Shear modulus: theory against experiment

wurtzite AlN (P63mc). Calculations give 119.7 GPa with PBEsol, 133 GPa with r2SCAN+D4, 131 GPa with PBE0, 133 GPa with r2SCAN, 123.8 GPa with LDA, 121 GPa with PBE+D3, 121.1 GPa with PBE and 132 GPa with HSE06+D3. Experiment gives 130 GPa (polycrystal, ultrasonic) and 131 GPa (ceramic, average over several tests, plate impact tests).

berlinite (AlPO4) (P3221). Calculations give 33 GPa with r2SCAN+rVV10. In the lab it is 33 GPa (berlinite, 298 K, isotropic average, constant electric field).

face-centered cubic Ir. Calculations give 238.1 GPa with vdW-DF-cx, 239 GPa with r2SCAN, 243.2 GPa with PBEsol, 76.32 GPa with CHGNet 0.3.0 (machine-learned potential), 249.9 GPa with LDA, 260.1 GPa with PET-OMAD-S (machine-learned potential), 179 GPa with BLYP and 291 GPa with HSE06+D3. Experiment gives 214 GPa, 208 GPa (293 K), 209 GPa (fcc) and 210 GPa (fcc).

orthorhombic NdGaO3. Calculations give 90 GPa with r2SCAN. Experiment gives 92.4 GPa (77 K, ultrasonic elastic constants).

Ni2SiO4 (Fd-3m). Calculations give 110 GPa with PBE0, 82.4 GPa with RPBE, 109 GPa with HSE06, 87 GPa with PBE, 107 GPa with r2SCAN, 91.05 GPa with PBEsol, 88.9 GPa with AM05 and 95.3 GPa with LDA. In the lab it is 106 GPa (spinel, single crystal, 298 K).

calomel (HgCl). Calculations give 6.9 GPa with r2SCAN, 7.47 GPa with rev-vdW-DF2 and 8.91 GPa with LDA. In the lab it is 6.88 GPa (tetragonal, single crystal, 298 K, isotropic Hill average from single-crystal elastic constants, Brillouin scattering) and 6.87 GPa (tetragonal, single crystal, 298 K, isotropic Hill average from single-crystal elastic constants, ultrasonic pulse).

Ti3GeC2 (P63/mmc). Calculations give 139 GPa with PBEsol, 135 GPa with OFR2, 141 GPa with PBE0, 146 GPa with HSE06, 124 GPa with B3LYP, 123 GPa with rVV10, 129 GPa with PBE and 140 GPa with r2SCAN+rVV10. In the lab it is 142 GPa.

Fe2SiO4 (Pnma). Calculations give 45.3 GPa with PBE0, 47.4 GPa with r2SCAN, 57.6 GPa with LDA, 31.9 GPa with PBE+U, 94.7 GPa with MS2, 44.7 GPa with HSE06, 53.6 GPa with r2SCAN0 and 49.5 GPa with r2SCANh. Measurements give 50.9 GPa (olivine, single crystal, 298 K, Hill average of single-crystal constants, resonance).

C (Fd-3m). Calculations give 548 GPa with r2SCAN, 508.3 GPa with GFN1-xTB (tight binding), 527 GPa with PBEsol, 563 GPa with HSE06, 380.2 GPa with SevenNet-l3i5 (machine-learned potential), 518.7 GPa with PBE, 564 GPa with PBE0 and 545 GPa with LDA. Measurements give 536 GPa (diamond, Voigt average of single-crystal constants), 535 GPa (diamond, isotropic average) and 535.1 GPa (single crystal, 0 K).

Nb2Be17 (R-3m). Calculations give 156 GPa with PBEsol and 162 GPa with r2SCAN. In the lab it is 143 GPa (hR19).

La2Zr2O7 (Fd-3m). Calculations give 89 GPa with r2SCAN, 92.1 GPa with LDA, 92 GPa with r2SCANh, 90.5 GPa with r2SCAN+D3, 83 GPa with PBE, 85.3 GPa with optB88-vdW, 92.1 GPa with PBE0 and 87.7 GPa with PBEsol. In the lab it is 94.2 GPa (pyrochlore, ceramic, 298 K, fully dense value, ultrasonic pulse-echo).

Nb4AlC3 MAX phase. Calculations give 148 GPa with PBE, 153 GPa with vdW-DF-cx, 165 GPa with PBE0, 164 GPa with HSE06, 164 GPa with revPBE+D3, 156 GPa with PBEsol, 160 GPa with LDA and 144 GPa with optB88-vdW. Measurements give 127 GPa.